With DD-RSH-CAM, we obtain for AlLaF<sub>6</sub> (#225) (+1% uniaxial strain along [110]) a calculated energy gap of 14.09 eV.
Calculations on Al<sub>3</sub>GaN<sub>2</sub>P<sub>2</sub> (#156) (+1.5% biaxial strain in the (11-20) plane) with LDA yield a calculated energy gap of 0.00 eV.
Calculations on Cs4NpCl7 (C2/m) with HSE06 yield a calculated energy gap of 3.78 eV.
Calculations on SnPd<sub>2</sub>BaSb (#11) with r2SCAN yield a calculated energy gap of 0.00 eV.
Calculations on SrCu2Te2 (I4/mmm) with PBEsol0 yield a calculated energy gap of 1.70 eV.
Calculations on a Cd<sub>3</sub>Mg<sub>2</sub>S<sub>5</sub>(1 0 0) slab (#119) (8.2 Å film) with HSE12s yield a calculated energy gap of 3.22 eV.
Calculations on Mn2UPuO8 (Cmmm) with HSE06 yield a calculated energy gap of 0.00 eV.
With PBEsol, we obtain for PdCo<sub>3</sub>Ge<sub>4</sub> (#12) a calculated energy gap of 0.00 eV.
With HSE06, we obtain for In$_4$AlGaP$_2$As$_4$ (Cm) (+1.5% equibiaxial strain in (001), other strain components zero) a calculated energy gap of 0.72 eV.
Calculations on W<sub>2</sub>BiEuO<sub>9</sub> (#62) with r2SCANh yield a calculated energy gap of 1.77 eV.
With HISS, we obtain for a TiLu<sub>2</sub>MgO<sub>6</sub>(11-20) slab (#148) (10.9 Å film) a calculated energy gap of 5.79 eV.
With PBEsol, we obtain for Zn<sub>7</sub>MgS<sub>7</sub>Se (#156) (on the lattice of CdZn7S7Se) a calculated energy gap of 1.59 eV.
With HSE06, we obtain for ReTa<sub>5</sub>Cs<sub>6</sub>OCl<sub>4</sub>F<sub>30</sub> (#1) a calculated energy gap of 2.79 eV.
With HSE06, we obtain for NiSeO<sub>4</sub> (#31) a calculated energy gap of 4.69 eV.
With HSE06, we obtain for Hg<sub>3</sub>ZnMg<sub>2</sub>Sr<sub>2</sub>Si<sub>4</sub> (#8) (on the lattice of Sr2Mg2ZnCu3Si4) a calculated energy gap of 0.00 eV.
Calculations on InAg<sub>5</sub>F<sub>8</sub> (#12) with HSE06 yield a calculated energy gap of 2.31 eV.
When GaPO4 (P3121) is measured, the band gap is 7.1 eV. With HSE06, we obtain for GaPO<sub>4</sub> (#9) a calculated energy gap of 6.57 eV.
With r2SCAN+rVV10, we obtain for HgAgKSe<sub>2</sub> (#12) a calculated energy gap of 0.42 eV.
Calculations on Zn2InAl2 (I4/mmm) with HISS yield a calculated energy gap of 0.00 eV.
With rSCAN, we obtain for LaYPd4Al2 (P-6m2) a calculated energy gap of 0.00 eV.
Calculations on Tm<sub>2</sub>C<sub>2</sub>Te (#12) with r2SCAN+rVV10 (remark: 4f levels left out) yield a calculated energy gap of 0.00 eV.
With HSE06, we obtain for Ce<sub>4</sub>CO<sub>3</sub> (#166) a calculated energy gap of 0.00 eV.
In experiments on unstrained Nb2O5 (amorphous), the band gap is 3.4 eV. With DD-r2SCANH, we obtain for Nb<sub>2</sub>O<sub>5</sub> (#12) (+1.6% uniaxial strain along [100], other dimensions held) a calculated energy gap of 5.04 eV.
With HSEsol, we obtain for SnIn<sub>2</sub>ZnP<sub>4</sub> (#121) a calculated energy gap of 1.52 eV.
With optB88-vdW, we obtain for Zr<sub>2</sub>C (#164) a calculated energy gap of 0.00 eV.
With r2SCAN, we obtain for AlGa<sub>3</sub>Rh<sub>4</sub>La<sub>2</sub> (#115) a calculated energy gap of 0.00 eV.
With HSE06, we obtain for Pt<sub>7</sub>LuCa<sub>2</sub>P<sub>3</sub> (#119) a calculated energy gap of 0.00 eV.
Calculations on Fe<sub>2</sub>Mn (#63) (-2.4% biaxial strain in the (100) plane) with r2SCAN yield a calculated energy gap of 0.00 eV.
Calculations on Bi<sub>4</sub>PbS<sub>7</sub> (#8) with HSE06 yield a calculated energy gap of 1.49 eV.
Calculations on Fr<sub>2</sub>PI<sub>5</sub> (#107) with BEEF-vdW yield a calculated energy gap of 1.94 eV.
With HSE06, we obtain for LaZnInTe3 (Cmcm, #63) a calculated energy gap of 1.45 eV.
With HSE06, we obtain for NiTa4S8 (P63/mmc) a calculated energy gap of 0.00 eV.